First-principles data

Within r2SCAN+rVV10, Ge5Te4S in Imm2 is found to have an electron mass (along a) of 0.30 m_e, an electron mass (along b) of 0.44 m_e and an electron mass (along c) of 0.45 m_e. TiW3N4 in Pm-3m was studied in DFT (r2SCAN), where its volume equals 10.0 Å³/atom. The (131) surface of Y3GaS6 in #36 was studied in DFT (r2SCAN), where its surface energy equals 0.69 J/m2. Cs2LiInP2 in #72 was studied in r2SCAN+rVV10, where its band centre from the valence band top (filled shells, P 3p) equals -1.42 eV. orthorhombic Ag3PS4(100) covered by cubic YPt3(110) was studied in r2SCAN+rVV10 with HSE06 band edges (remark: this method failed a lab check: a barrier's change between two metals on one substrate), where its electron barrier equals 0.898 eV and its hole barrier equals 1.40 eV. Within r2SCAN+rVV10 with HSE06 band edges, R-3m Bi2Se3(0001) on P-3m1 BaMg2Sb2(0001) is found to have a valence offset (film less substrate) of -1.22 eV and a conduction offset (film less substrate) of -2.16 eV. Ba3PdSn2O9 in #164 (temp. 300 K) was studied in DFT (r2SCAN), where its frequency below which heat is carried (50%) equals 86 cm-1 and its frequency below which heat is carried (90%) equals 331 cm-1. antifluorite sodium oxide was studied in DFT (r2SCAN), where its electron effective mass equals 0.38 m_e. an orthorhombic ScAlN2(010) [wurtzite (10-10)]/tetragonal AgYTe2(100) heterostructure, fit 3 was studied in r2SCAN+rVV10 with HSE06 band edges, where its valence offset (film less substrate) equals -1.36 eV and its conduction offset (film less substrate) equals 1.41 eV. Ti3Nb3Ge4 in Amm2 (-2% biaxial strain in the (001) plane) was studied in SevenNet-l3i5 (machine-learned potential), where its volume equals 16.4 Å³/atom. Ca3Cu3Ag in #12 was studied in DFT (r2SCAN), where its field gradient Vzz (Ag) equals -2.88 ×10²¹ V/m² and its field gradient's asymmetry (Ag) equals 0.99. NbMnNi in Imma was studied in DFT (r2SCAN), where its volume equals 13.7 Å³/atom. Sr2InOsO6 in P21/c was studied in DFT (r2SCAN), where its electron effective mass equals 2.70 m_e. Within DFT (r2SCAN), HfNbMoN3 in R3 is found to have a magnetic moment of 0.00 μB/atom. a film of Os(0001) on ZrC(110) was studied in r2SCAN+rVV10, where its spacing equals 1.52 Å. Within r2SCAN+rVV10, K2TeAt4 in #139 is found to have an energy above hull of 44 meV/atom, a density of 5.43 g/cm³ and a formation energy with spin-orbit coupling of -0.748 eV/atom. The (101) surface of Zn3Se2S in #9 (outermost layer Zn3Se2S, subsurface Zn3Se2S, from the bulk band edges) was studied in DFT (r2SCAN), where its surface electron affinity equals 3.94 eV. Within DFT (PBEsol), Sc3ZnGa3Ge2 in #189 is found to have a bulk modulus of 91 GPa. Within r2SCAN with HSE06's shift, amorphous Sn39Al31Ga30 oxide (remark: a learned potential made the glass) is found to have a refractive index at 633 nm of 1.891. Y2Fe2Ga2C in #12 was studied in DFT (r2SCAN), where its largest spin moment within a sphere equals 2.23 μB. A free-standing 2D crystal of Re2MoS6 was studied in DFT (PBEsol), where its density of states within about 0.2 eV of the Fermi level equals 0.803 states/eV per atom. Within DFT (r2SCAN), RbAg2RhF6 in #148 (+0.8% biaxial strain parallel to (11-20)) is found to have a lattice constant c of 14.63 Å, a density of 5.176 g/cm³, a mean distance to the nearest neighbour of 2.133 Å, a shortest distance from Ag to its first shell of neighbours of 2.333 Å, a longest distance from Ag to its first shell of neighbours of 2.345 Å and a strain normal to the (11-20) plane of -0.885 %. Within hybrid DFT (HSE06), SrCaZnSbAs in #36 is found to have a calculated least direct gap of 0.94 eV, a calculated band gap with spin-orbit coupling of 0.79 eV and a calculated least direct gap with spin-orbit coupling of 0.79 eV. Interstitial N in amorphous AlN (mean over sites) was studied in hybrid DFT (HSE06) (remark: this method missed its lab check in oxides; a learned potential made the glass; only 2 of 6 sites gave a value), where its vertical level above valence band (charge 0 to +1) equals 0.02 eV and its vertical level below conduction band (charge 0 to +1) equals 3.44 eV. N on Te's site in Cu2ZnSiTeS3 in Cm was studied in DD-RSH-CAM, where its transition level above valence band (0/-1) equals 0.11 eV and its transition level below conduction band (0/-1) equals 2.05 eV. Ta5V in #63 was studied in DFT (r2SCAN), where its interband ε2 (3 eV) equals 20 and its interband ε2 (5 eV) equals 11. Tb2Cu(SO4)2(TeO3)2 in #2 was studied in DFT (r2SCAN), where its volume equals 13.4 Å³/atom. In experiments on Tb2Cu(SO4)2(TeO3)2 (P-1), the volume is 13.54 Å³/atom (298 K, diffraction). Within r2SCAN+SOC, n-type carriers in Al3AsTe3 in #8 (remark: The undoped crystal's own electrons and holes change the coefficient by 10 μV/K or more up to 10¹⁸ per cm³ at 900 K, and the second set's often at heavier doping and lower temperature too. Those values hang on the gap, and on giving electrons and holes the same relaxation time. r2SCAN usually makes a gap too narrow. HSE06 gives these bands a gap of 1.13 eV) is found to have a highest power factor over relaxation time (300 K) of 9.9 ×10¹⁰ W/(m K² s), a highest power factor over relaxation time (600 K) of 33 ×10¹⁰ W/(m K² s) and a highest power factor over relaxation time (900 K) of 67 ×10¹⁰ W/(m K² s). Within r2SCAN with HSE06 band edges, Si vacancy in Mg2SnSiP4 in I-4 is found to have an emission width at 300 K (hole capture at charge -2) of 0.36 eV. Within DFT (r2SCAN), a random mixed crystal of V2.25Ti0.75B4 in #71 is found to have a mean nearest neighbour distances (Ti–B) of 2.31 Å and a mean nearest neighbour distances (V–B) of 2.29 Å. Rh2Pt3Cu in #123 was studied in DFT (r2SCAN), where its calculated band gap with spin-orbit coupling equals 0.00 eV. Hf4CuNi3Ge8 in I-42m (on the lattice of Hf4CuAg3Ge8) was studied in DFT (r2SCAN), where its mean distance to the nearest neighbour equals 2.596 Å and its mean distance from the Ni site to its 8 nearest neighbours equals 2.557 Å.